Calculated properties

monoclinic Zn2CdO3 (space group Cc)
functional: r2SCAN meta-GGA
lattice thermal conductivity κa at room temperature from r2SCAN BTE calculations: 10.92 W/m·K
phonon thermal conductivity along b at room temperature from r²SCAN Boltzmann transport calculations: 9.23 W/m·K
lattice contribution to the c-axis thermal conductivity at room temperature from Boltzmann transport theory at the r2SCAN level: 10.59 W/m·K
mean free path above which phonons carry half of the heat at room temperature (Boltzmann transport, r²SCAN): 59.1 nm
isotopically pure average lattice thermal conductivity at room temperature (r2SCAN, BTE): 10.59 W/m·K
τ_4ph⁻¹/τ_tot⁻¹ for heat-carrying modes (r2SCAN-BTE, T = 300 K): 11.3 %

Li3Sb (space group P63/mmc)
functional: r2SCAN+rVV10
lattice thermal conductivity κa at room temperature from r2SCAN BTE calculations: 3.14 W/m·K
phonon thermal conductivity along b at room temperature from r²SCAN Boltzmann transport calculations: 3.14 W/m·K
lattice contribution to the c-axis thermal conductivity at room temperature from Boltzmann transport theory at the r2SCAN level: 2.84 W/m·K
mean free path above which phonons carry half of the heat at room temperature (Boltzmann transport, r²SCAN): 19.9 nm
isotopically pure average lattice thermal conductivity at room temperature (r2SCAN, BTE): 3.07 W/m·K
τ_4ph⁻¹/τ_tot⁻¹ for heat-carrying modes (r2SCAN-BTE, T = 300 K): 13.5 %
lab value: Li3Sb (Fm-3m): thermal conductivity 2 W/(m K) (polycrystal, 98% dense, 300 K, less the electrons' part, laser flash with Dulong-Petit heat capacity)

CuAlTe2 (space group I-42d)
functional: r2SCAN+rVV10
lattice thermal conductivity κa at room temperature from r2SCAN BTE calculations: 11.10 W/m·K
phonon thermal conductivity along b at room temperature from r²SCAN Boltzmann transport calculations: 11.10 W/m·K
lattice contribution to the c-axis thermal conductivity at room temperature from Boltzmann transport theory at the r2SCAN level: 10.69 W/m·K
mean free path above which phonons carry half of the heat at room temperature (Boltzmann transport, r²SCAN): 200.0 nm
isotopically pure average lattice thermal conductivity at room temperature (r2SCAN, BTE): 11.23 W/m·K
τ_4ph⁻¹/τ_tot⁻¹ for heat-carrying modes (r2SCAN-BTE, T = 300 K): 16.9 %
lab value: thermal conductivity 5.6 W/(m K) (300 K, less the electrons' part), thermal conductivity 3.2 W/(m K) (chalcopyrite)

cubic Al4Sb3As (space group P-43m)
functional: r2SCAN+rVV10
lattice thermal conductivity κa at room temperature from r2SCAN BTE calculations: 43.72 W/m·K
phonon thermal conductivity along b at room temperature from r²SCAN Boltzmann transport calculations: 43.72 W/m·K
lattice contribution to the c-axis thermal conductivity at room temperature from Boltzmann transport theory at the r2SCAN level: 43.72 W/m·K
mean free path above which phonons carry half of the heat at room temperature (Boltzmann transport, r²SCAN): 412.4 nm
isotopically pure average lattice thermal conductivity at room temperature (r2SCAN, BTE): 44.88 W/m·K
τ_4ph⁻¹/τ_tot⁻¹ for heat-carrying modes (r2SCAN-BTE, T = 300 K): 18.0 %

orthorhombic LaOS (space group Cmce)
functional: r2SCAN meta-GGA
lattice thermal conductivity κa at room temperature from r2SCAN BTE calculations: 3.84 W/m·K
phonon thermal conductivity along b at room temperature from r²SCAN Boltzmann transport calculations: 7.05 W/m·K
lattice contribution to the c-axis thermal conductivity at room temperature from Boltzmann transport theory at the r2SCAN level: 6.93 W/m·K
mean free path above which phonons carry half of the heat at room temperature (Boltzmann transport, r²SCAN): 30.9 nm
isotopically pure average lattice thermal conductivity at room temperature (r2SCAN, BTE): 5.95 W/m·K
τ_4ph⁻¹/τ_tot⁻¹ for heat-carrying modes (r2SCAN-BTE, T = 300 K): 5.1 %